| Crystal | Space group | Case | Functional | Remark | Result | experiment |
|---|---|---|---|---|---|---|
| TlPaO4 | C2/c | - | r2SCAN | - | volume 13.5 Å³ per atom | - |
| KBa2Se2Cl | P3m1 | - | vdW-DF-cx | - | net moment 0.00 μB per atom | - |
| CsCl-type RuSi | Pm-3m | -0.75% uniaxial strain along [110] | PET-OMAD-S (machine-learned potential) | - | lowest optical phonon at the zone centre (negative if imaginary) 229.1 cm⁻¹ | - |
| Ti2B2N | P63/mmc | - | r2SCAN | - | volume 8.9 Å³ per atom | - |
| Rb2SF6 | P-3m1 | - | a learned potential, on a structure that the potential relaxed and DFT didn't | - | volume by a learned potential, on a structure that it relaxed and DFT didn't 15.36 Å³ per atom; formation energy by a learned potential, on a structure that it relaxed and DFT didn't -2.135 eV per atom; energy above rivals by a learned potential, on a structure that it relaxed and DFT didn't 120 meV per atom | - |
| HfRuTe | F-43m | - | r2SCAN | - | shear modulus 67 GPa; Young's modulus 175 GPa | - |
| AsPSe3 | P3 | - | r2SCAN+rVV10 | - | density 4.76 g/cm³; energy above competing phases 72 meV/atom; cohesive energy 2.97 eV/atom | - |
| Zr2Nb3Se | P4/nmm | - | r2SCAN | - | computed band gap 0.00 eV | - |
| NbV2O6(PO4) | P4/n | - | r2SCAN+rVV10 | - | density 3.86 g/cm³; energy above competing phases 5 meV/atom; cohesive energy 6.09 eV/atom | - |
| Tl3SbS3 | R3m | +2.25% uniaxial strain along [11-20] | PBEsol | doubtful | static permittivity 25.0 | - |
| In2AlP3 | P-3m1 | - | LDA | - | volume 18.4 Å³ per atom | - |
| (10-10)-oriented BiTeCl surface | P63mc | - | r2SCAN+rVV10 | - | surface energy 0.48 J/m² | - |
| CsPb2InSe4 | Cmcm | - | r2SCAN+rVV10 | - | net moment 0.00 μB per atom | - |
| rock-salt NaF | - | +1% biaxial strain in the (001) plane | PBEsol | - | lowest optical phonon at the zone centre (negative if imaginary) 223.3 cm⁻¹ | - |
| TlMnO2(OH)·H2O | C2 | - | r2SCAN+U+rVV10 | - | energy of formation -1.24 eV per atom | - |
| alpha-Ti | P63/mmc | -1.6% biaxial strain in the (0001) plane | SevenNet-l3i5 (machine-learned potential) | - | lowest optical phonon at the zone centre (negative if imaginary) 86.23 cm⁻¹ | - |
| K3Li5S4 | P-43m | - | PBEsol | - | mean electron mass 0.37 electron masses | - |
| CaLuPd2 | Fm-3m | - | r2SCAN | - | net moment 0.00 μB per atom | - |
| NaCl-type ScAs | - | - | PBEsol | - | volume 19.9 Å³ per atom | volume 20.39 Å³/atom (diffraction) |
| K2O2 | Cmce | - | HSE06 | - | computed least direct gap 4.33 eV | - |
| NaSnAs | P63mc | - | HSEsol | - | computed least direct gap 1.10 eV; density 4.49 g/cm³; energy above competing phases -26 meV/atom | smallest direct gap 0.76 eV (powder, diffuse reflectance) |
| Ba7B16O31 | P1 | - | r2SCAN | - | energy of formation -2.85 eV per atom | - |
| MnV2Cl6 | Pnn2 | - | r2SCAN+U+rVV10 | - | energy of formation -1.58 eV per atom | - |
| Ti3Sb | Pm-3n | - | PBE | - | volume 17.7 Å³ per atom | volume 17.76 Å³/atom (diffraction) |
| D022 TaNi3 | I4/mmm | - | PBE | - | volume 12.4 Å³ per atom | volume 12.26 Å³/atom (diffraction) |
| Be2UO5 | R-3m | - | HSE06 | - | computed band gap 3.29 eV | - |
| r-BN | R3m | - | DD-r2SCANH | - | excess of the least direct gap over the band gap by DD-r2SCANH 0.67 eV | - |
| ZrTiRe2 | Fm-3m | - | r2SCAN | - | bulk modulus 221 GPa | - |
| Sn2S3Se | Cm | freestanding sheet, 4 layers | r2SCAN+D3(BJ)-ATM | - | cleavage energy 0.23 J/m² | - |
| Hf3ZrN4 | Pm-3m | - | PBE | - | energy of formation -1.70 eV per atom | - |
| tetragonal SrC2 | - | -2% uniaxial strain along [110] | r2SCAN | - | energy relative to the unstrained cell 2.593 meV/atom; uniaxial stress, positive in tension -2.181 GPa | - |
| NaLiSc2O4 | R-3m | - | r2SCAN | without LO-TO splitting | top optical phonon 641 cm⁻¹ | - |